Simulation summary

Compound, Space group, Functional, V/N [A^3/atom], experiment
Li3Nd2(BO3)3, P21/c, r2SCAN, 10.3, volume 10.29 Å³/atom (diffraction)